## Rb₂In₂As₂O (010) surface in C2/m, no. 12, 4.3 Å film
r2SCAN meta-GGA results
surface energy σ: 0.5 J m-2

## Ba₂Ag₃In₂ in Cmcm, no. 63
r2SCAN meta-GGA results
electric field gradient V_zz at In: -5.91 ×10²¹ V/m²
EFG asymmetry parameter η at the In site: 0.76
magnitude of C_Q(In): 110 MHz
highest In NQR frequency: 17.5 MHz

## Ruddlesden–Popper Li₂La₂Ti₃O₁₀ (101) surface, outermost layer Li, subsurface O and, on the other side, outermost layer O, subsurface La
r2SCAN meta-GGA results
average surface formation energy: 1.11 J m-2
energy of filled surface states above the top of the valence band: 0.55 eV
average of the principal surface stresses (mean of both faces, tension positive): 1.0 N/m

## ordered Ba₀.₅Sr₀.₅PdGa in P-3m1, no. 164
r2SCAN meta-GGA results
magnitude of C_Q(Sr): 28.7 MHz
highest Sr NQR frequency: 4.78 MHz
electric field gradient V_zz at Pd: 6.84 ×10²¹ V/m²
EFG asymmetry parameter η at the Pd site: 0.00
magnitude of C_Q(Pd): 109 MHz
highest Pd NQR frequency: 32.8 MHz

## Cu₂ZnGeS₃Te in Cm, no. 8
r2SCAN meta-GGA results
volume per atom: 20 Å³/atom

## BaMg₃(CO₃)₄ in R32, no. 155
r2SCAN meta-GGA results
magnitude of C_Q(Mg): 2.63 MHz
highest Mg NQR frequency: 0.771 MHz

## SrBi2O6 in P-31m
r2SCAN meta-GGA results
length of lattice vector a: 5.574 Å
measured: a = 5.541, c = 5.34 Å (diffraction)

## HfZrPd₃Ag in Imm2, no. 44
SevenNet-0 (machine-learned potential) results
isotropic aggregate V_S: 1.517 km s⁻¹
elastic Debye temperature θ_D: 196.4 K

## Rb2SnCl4 in C2/m
PET-OMat-S (machine-learned potential) results
remark: doubtful: it relaxed to a cell whose proportions differ from the given one's by over 8%
E_form: -1.7 eV/atom

## Ba₂Au₄InGe₃ in P-4m2, no. 115
r2SCAN meta-GGA results
spectral width of the indefinite-permittivity range: 0.00 eV
mean imaginary dielectric constant ε₂ due to interband transitions at wavelengths of 800 to 2500 nm: 29

## CrF₂ in P2₁/c, no. 14, at 300 K
r²SCAN+U results
cubic anharmonic force as a percentage of the harmonic force at classical thermal displacements: 22
4ph percentage of the scattering rate of heat-carrying modes: 17
coherences' conductivity κ_C as a percentage of total lattice thermal conductivity: 6

## ordered Sc₂In₀.₅Al₀.₂₅Ga₀.₂₅ in Imm2, no. 44, +4.5% biaxial strain in the (100) plane
r2SCAN meta-GGA results
N(E) within ~0.4 eV of E_F: 1.074 states/eV per atom
strain energy per atom: 30.30 meV/atom
mean biaxial stress (tension positive): 4.269 GPa

## C₁₂H₉BrO in Cc, no. 9
r²SCAN+rVV10 shifted to the HSE06 gap results
refractive index along the b axis at 589 nm: 1.64
RI at 589 nm (close to the ab-plane normal): 1.85
n(589 nm) at 7° from the a axis: 2.06

## Y₅Pt₂In in I4/mcm, no. 140
r2SCAN meta-GGA results
electron occupation of the 4d subshell per yttrium atom: 2.0
occupied Y 4d band centre relative to E_F: -1.99 eV
electron occupation of the 5d subshell per platinum atom: 9.0
occupied Pt 5d band centre relative to E_F: -3.72 eV
electron occupation of the 5s subshell per indium atom: 1.2
occupied In 5s band centre relative to E_F: -5.69 eV

## WFe3Co8Ga4 in P4/mmm
r2SCAN meta-GGA results
remark: the magnetic order is undecided
maximum local magnetic moment: 3.18 μB
magnetisation μ_0M: 1.15 T
unsigned degree of spin polarisation at E_F: 37 %
lowest energy among non-FM spin configurations, referenced to FM: 1 meV per magnetic atom

## CuZn₂AlS₄ in I-42m, no. 121
r2SCAN meta-GGA results
incompressibility: 83 GPa